Simulation summary

According to r2SCAN, La2CaSi2 (P4/mbm) has a calculated band gap of 0.00 eV.
According to HSE06, Ce2Na2Br7 (Imm2) has a calculated band gap of 0.83 eV.
According to r2SCAN, CaBa2B6O12 (R-3) has a calculated band gap of 5.71 eV. As measured, it has an optical gap of 6.97 eV (single crystal, UV transmission cutoff).
At the r2SCAN level, ThTi2O6 (thorium titanate) (C2/c) shows a calculated band gap of 3.66 eV.
According to QSGW, TaLi7O6 (R3) (under uniaxial strain of +2.4% in the [0001] direction, other dimensions fixed) has a calculated band gap of 8.16 eV.
According to r2SCAN+U, CrCaLiF6 (P-31c) has a calculated band gap of 4.27 eV.
According to HSE06+D3(BJ), ZrHf2Se2Te4 (P3m1) (ε_[11-20] = -1.6%, uniaxial) has a calculated band gap of 0.00 eV.
At the HSE06 level, SnCdPb3Te5 (R3m) shows a calculated band gap of 0.59 eV.
According to HSE06, BiSr8Sb5 (I-4) has a calculated band gap of 0.00 eV.
According to HSE06, Sb2O5 (Cmcm) has a calculated band gap of 2.07 eV. In experiments on Sb2O5 (phase not stated), the band gap is 3.0 eV (anodic passive film on the metal).
At the PBEsol level, Pd2LaMg2 (I4/mmm) shows a calculated band gap of 0.00 eV.
At the HSE06 level, TiZr2HfO8 (C222) (ε_biax = +1.5% in the (010) plane) shows a calculated band gap of 4.36 eV.
According to HSE06, SnK2GeBr6 (R3) has a calculated band gap of 2.16 eV.
At the r2SCAN level, Ag4Au3Sr2 (Fmmm) (ε_[001] = -0.75%, uniaxial) shows a calculated band gap of 0.00 eV.
At the HSE06 level, Ru2ZnBa6O12 (C2/m) shows a calculated band gap of 2.75 eV.
At the r2SCAN level, AlAg3Mg2 (Cmmm) shows a calculated band gap of 0.00 eV.
According to HSE06, IrSbP (P213) has a calculated band gap of 0.00 eV.
According to HSE06, Ir2CaP2 (P3221) has a calculated band gap of 0.72 eV.
At the HSE12s level, TiZrSSe3 (Pm) (under uniaxial strain of +1.5% in the [001] direction, other dimensions fixed) shows a calculated band gap of 0.61 eV.
According to r2SCAN, NbScBa2S6 (R-3m) has a calculated band gap of 0.19 eV.
At the HSE06 level, AgLiCs2Cl4 (P4mm) shows a calculated band gap of 4.16 eV.
According to r2SCAN, kesterite-type ZnCu2GeTe4 (at 1.5 GPa) (remark: doubtful: the gap is so narrow that the bands may be crossed or inverted) has a calculated band gap of 0.07 eV.
According to r2SCAN+rVV10, SnPb4Tl4 (I4/mmm) has a calculated band gap of 0.00 eV.
According to HSE06, ZrPbGeO5 (C2/c) has a calculated band gap of 4.32 eV.
At the HSE06 level, tetragonal bismuth oxychloride shows a calculated band gap of 3.57 eV. In experiments on it, the band gap is 3.46 eV (matlockite (PbFCl type), single crystal, indirect).
At the HSE06 level, FeNaBr3 (Ama2) shows a calculated band gap of 3.69 eV.
At the HSE06+D3 level, KAl3(SO4)2(OH)6 (R-3m) shows a calculated band gap of 7.96 eV.
At the HSE06 level, C10H12N2O5 (P21) shows a calculated band gap of 5.12 eV.
According to HSE06, ThLi2S3 (C2/m) has a calculated band gap of 3.37 eV.
According to N12-SX, AlSb (F-43m) (+1.6% biaxial strain in the (110) plane) has a calculated band gap of 1.73 eV. As measured, unstrained AlSb (sphalerite, F-43m) has a band gap of 1.6 eV (298 K).
According to r2SCAN, YNb2O5N (Pnma) has a calculated band gap of 2.58 eV.